DFT (PBEsol) gives Sr2NbO4 (I4/mmm) a volume of 14 Å³/atom. DFT (r2SCAN) gives trigonal Nb2Ta2AlGa (P-3m1) (m/n superlattice, m = 2, n = 2) a volume of 17 Å³/atom. DFT (r2SCAN) predicts that cubic Lu4C3 (I-43d) has a volume of 16 Å³/atom. DFT (r2SCAN) gives tetragonal BaZn3Ga4 (P4/mmm) a volume of 20 Å³/atom. PET-OMat-S (machine-learned potential) gives tetragonal MoNi5Al4 (P4/mmm) (+0.5% equibiaxial strain in (001)) a volume of 12 Å³/atom. DFT (PBEsol) gives tetragonal RhAuIn4 (P4/mmm) a volume of 22 Å³/atom. DFT (r2SCAN) gives ZrCrMn (Pm) a volume of 17 Å³/atom. MACE-MPA-0 (machine-learned potential) predicts that Sr2Fe3O5 (Immm) has a volume of 14 Å³/atom. DFT (r2SCAN) predicts that FeB-type hafnium monoboride (Pnma) (spin polarization neglected) has a volume of 13 Å³/atom. DFT (r2SCAN) gives cubic Mg2Pd6B (Fm-3m) a volume of 15 Å³/atom. DFT (r2SCAN) predicts that trigonal AgLi2IrH6 (P-3m1) (-0.5% equibiaxial strain in (0001)) has a volume of 11 Å³/atom. DFT (r2SCAN) predicts that WRh2Pt4 (C2/m) has a volume of 15 Å³/atom. DFT (r2SCAN) predicts that Z-phase TaCrN (P4/nmm) has a volume of 11 Å³/atom. EAM (force field) gives tetragonal CoPt5 (P4/mmm) a volume of 14 Å³/atom. r2SCAN+rVV10 predicts that zircon-type LuVO4 (I41/amd) has a volume of 13 Å³/atom. Experiment gives it a volume of 12.80 Å³/atom (298 K, diffraction). r2SCAN+rVV10 gives tetragonal La2Y2O (P4/mmm) a volume of 26 Å³/atom. r2SCAN+rVV10 predicts that SrEuCl4 (P4/mmm) has a volume of 28 Å³/atom. DFT (r2SCAN) gives trigonal K3CaNp2O9 (P-3m1) a volume of 16 Å³/atom. DFT (r2SCAN) predicts that hexagonal AuCu5 (P-62m) has a volume of 13 Å³/atom. r2SCAN+rVV10 predicts that monoclinic BaVSe3 (P21/m) has a volume of 27 Å³/atom. Measurements on BaVSe3 (P63/mmc) find a volume of 24.87 Å³/atom (diffraction). WC gives rhombohedral CaCdBr2 (R-3m) a volume of 37 Å³/atom. DFT (r2SCAN) gives ScZr (Cmcm) a volume of 24 Å³/atom. DFT (PBEsol) predicts that tetragonal NbIr (P4/mmm) has a volume of 16 Å³/atom. In experiments on it, the volume is 15.66 Å³/atom (diffraction). PET-OMat-S (machine-learned potential) predicts that Ba4AgZn (P4/mmm) has a volume of 44 Å³/atom. DFT (r2SCAN) gives Y2FeIr4P3 (P-4m2) a volume of 16 Å³/atom. DFT (r2SCAN) gives CsFeRuAs2 (I-4m2) a volume of 23 Å³/atom. r2SCAN+rVV10 gives Ag2In2TeSe3 (C2) a volume of 29 Å³/atom. DFT (PBEsol) predicts that orthorhombic AgCu2GaS4 (Pmn21) (-2% axial strain in the [001] direction) has a volume of 19 Å³/atom. DFT (PBEsol) predicts that hexagonal Mg6CuGa2 (P-62m) has a volume of 19 Å³/atom. DFT (r2SCAN) gives orthorhombic CaZnIn2 (Cmcm) a volume of 24 Å³/atom. TM predicts that tetragonal HfTiMoPt (P4mm) has a volume of 17 Å³/atom. hybrid DFT (HSE06) gives BaAu2P4 (Fddd) (at 6 GPa) a volume of 21 Å³/atom. In the lab, BaAu2P4 (Fddd) at ambient pressure shows a volume of 22.54 Å³/atom (293 K, diffraction).